Formula	Space group	System	observed	Method	Remark	Result
NpK3Cl7	Cm	-	-	r²SCAN+U	-	electrons per atom (filled shells, K 3p) 6.0; band centre from the valence band top (filled shells, K 3p) -11.49 eV; electrons per atom (filled shells, Np 6d) 2.1; electrons per atom (filled shells, Np 5f) 3.7; band centre from the valence band top (filled shells, Np 5f) -0.96 eV; electrons per atom (filled shells, Cl 3p) 5.5
Hf2Ru6C	Fm-3m	-	-	r2SCAN meta-GGA	-	states at Fermi level with spin-orbit coupling 0.74 per eV per atom; cohesive energy with spin-orbit coupling 6.62 eV/atom
Sn3Au8	C2/m	-	-	r2SCAN meta-GGA	-	resistivity times mean free path along worst axis 22.5 ×10⁻¹⁶ Ω m²
Rb3Sb2Br9	P-3m1	-	optical gap = 2.48 eV (at an unstated temperature)	HSE06+D3	-	theoretical least direct gap 2.29 eV
bobjonesite (VO(SO4)·3H2O)	-	-	volume = 9.90 Å³/atom (diffraction)	r²SCAN+U+rVV10	-	volume 9.4 Å³/atom
Ir4RuTi5	P4/mmm	-	-	r2SCAN meta-GGA	-	states at the Fermi level 0.91 per eV per atom
NbPS	Immm	-	-	r2SCAN meta-GGA	-	reflectance (450 nm) 45 %; reflectance (550 nm) 44 %; reflectance (633 nm) 42 %; reflectance (650 nm) 41 %
InZr4C3	P6_3/mmc	-	-	r2SCAN meta-GGA	metallic, and in good metals electrons carry most of the heat	bulk over shear modulus 1.38; longitudinal sound speed 6.79 km/s; transverse sound speed 4.12 km/s; mean sound speed 4.55 km/s; Debye temperature 541 K; minimum lattice thermal conductivity 1.3 W/(m K)
NiCoFe2N	P4/mmm	-	-	r2SCAN meta-GGA	-	field gradient Vzz (Fe) -5.09 ×10²¹ V/m²; field gradient's asymmetry (Fe) 0.53; field gradient Vzz (Co) 0.67 ×10²¹ V/m²; field gradient's asymmetry (Co) 0.00; quadrupole coupling size (Co) 6.81 MHz; highest NQR line (Co) 1.46 MHz
RbCuHfS3	Cmcm	-	-	r²SCAN, averaged at 300 K, over all directions	-	mean hole mass 0.71 mₑ
perovskite HfSrS3	Pnma	F at the S position, 4c position, (x, y, z) = (0.48, 0.25, 0.59), growth chemical potentials minimizing the defect's E_form	-	r²SCAN with HSE06 band edges	-	formation energy with Fermi level at valence band top (charge +1) -1.34 eV; formation energy with Fermi level at valence band top (charge 0) 0.97 eV
RuZnLaBaO6	P1	-	-	r2SCAN meta-GGA	-	electron density of states mass 4.3 m_e; effective density of conduction states at 300 K 2.3e+20 per cm³; distance to the next conduction band of its spin 0.09 eV; hole mass 6.2 m_e; hole density of states mass 6.8 m_e; effective density of valence states at 300 K 4.5e+20 per cm³
CsI2Br	Pnma	-	-	r²SCAN+rVV10	-	highest phonon frequency 178 cm-1; highest longitudinal phonon frequency at gamma 178 cm-1; mean phonon frequency 71 cm-1; Debye temperature of the mean phonon frequency 136 K; widest phonon gap 23 cm-1; zero point energy 13.2 meV/atom
GaMnSr2Se5	Cmc2_1	-	-	r²SCAN+rVV10	-	field gradient Vzz (Mn) -1.41 ×10²¹ V/m²; field gradient's asymmetry (Mn) 0.64; quadrupole coupling size (Mn) 11.3 MHz; highest NQR line (Mn) 3.16 MHz; field gradient Vzz (Ga) -4.36 ×10²¹ V/m²; field gradient's asymmetry (Ga) 0.39
Ba2SiO2S2	P21/m	-	-	r2SCAN meta-GGA	-	rms displacement along one axis at 0 K (Ba) 0.039 Å; rms displacement along one axis at 0 K (Si) 0.046 Å; rms displacement along one axis at 0 K (O) 0.064 Å; rms displacement along one axis at 0 K (S) 0.055 Å
SrPd6Sn4	P-6m2	-	-	r2SCAN meta-GGA	-	interband ε2 (3 eV) 10; interband ε2 (5 eV) 6.6
Pt2Cu	Pnma	(001) surface, 8.1 Å film	-	r²SCAN+SOC	-	density of states within about 0.2 eV of the Fermi level 0.938 states/eV per atom
ScPaBa2As4	P2/m	-	-	r²SCAN+rVV10	-	mean Bader basin volume (Ba) 27.7 Å³; mean Bader basin volume (Pa) 21.7 Å³; mean Bader basin volume (Sc) 12.2 Å³; mean Bader basin volume (As) 34.8 Å³
ZnAuNiLa2	P2_1/m	-	-	r2SCAN meta-GGA	-	formation energy -0.55 eV/atom
In3PS3	Pmn2_1	-	-	r²SCAN+rVV10	-	mean on site force constant (In) 158 N/m; mean on site force constant (P) 183 N/m; mean on site force constant (S) 124 N/m
Cu3Cr8SnS16	R3m	-	-	r2SCAN meta-GGA	-	resistivity times mean free path along worst axis 376 ×10⁻¹⁶ Ω m²; spin polarisation of current 72 %
2H-MoSe2	P63/mmc	electrons	-	r²SCAN+SOC	The undoped crystal's own electrons and holes change the coefficient by 10 μV/K or more up to 10¹⁸ per cm³ at 900 K, and the second set's often at heavier doping and lower temperature too. Those values hang on the gap, and on giving electrons and holes the same relaxation time. r2SCAN usually makes a gap too narrow. HSE06 gives these bands a gap of 1.37 eV	Seebeck coefficient at 600 K (doping 1e+18 per cm³) -696 μV/K; Seebeck coefficient at 600 K (doping 1e+19 per cm³) -499 μV/K; Seebeck coefficient at 600 K (doping 1e+20 per cm³) -305 μV/K; Seebeck coefficient at 600 K (doping 1e+21 per cm³) -137 μV/K
CuLa2RbS4	Cmcm	-	-	r2SCAN meta-GGA	-	formation energy -1.95 eV/atom
K2NiF4-type Ca2SiO4	-	-	Ca2SiO4 (larnite): refractive index = 1.715 (at 589 nm, single tabulated value); Ca2SiO4 (larnite, P21/c): size of the birefringence = 0.023 (at 589 nm)	r2SCAN meta-GGA	-	electronic permittivity 3.50; ionic permittivity 11.3; refractive index 1.87; birefringence 0.006; reflectance below the gap 0.092; electronic polarisability 8.02 Å³ per formula unit
Cr2NiB2	Immm	neutral B vacancy, B-rich	-	r2SCAN meta-GGA	-	unrelaxed formation energy 2.12 eV
ordered GeSe0.875S0.125	P-1	(001) surface, terminated by 4 Ge, with Se3S beneath	-	r²SCAN+rVV10	-	surface energy 0.26 J/m2
KBrF6	R-3m	hole-type charge carriers	-	HSE06+SOC	-	Seebeck coefficient at 900 K (doping 1e+18 per cm³) 815 μV/K; Seebeck coefficient at 900 K (doping 1e+19 per cm³) 617 μV/K; Seebeck coefficient at 900 K (doping 1e+20 per cm³) 418 μV/K; Seebeck coefficient at 900 K (doping 1e+21 per cm³) 220 μV/K
Cu2GeSTe2	Cm	neutral missing Ge atom, 30-atom cell, μi = μi(pure element)	-	DFT-LDA	doubtful: it includes the strain energy of another functional's geometry	formation energy 1.18 eV
CaMgCd2Al2	P-3m1	-	-	SevenNet-0 (machine-learned potential)	-	volume 22.4 Å³/atom
MoHg3F6	C2/m	-	-	r²SCAN+U+rVV10	-	volume 16.3 Å³/atom
matlockite (PbClF)	-	-	-	r2SCAN meta-GGA	-	shear modulus 21 GPa; Young's modulus 56 GPa
orthorhombic Bi2SiO5	Cmc2_1	Cl at the O position, Wyckoff site 8b, x = 0.25, y = 0.49, z = 0.22, growth conditions minimizing the defect formation energy	-	r²SCAN with HSE06 band edges	further charges may be stable	formation energy with Fermi level in mid gap 2.28 eV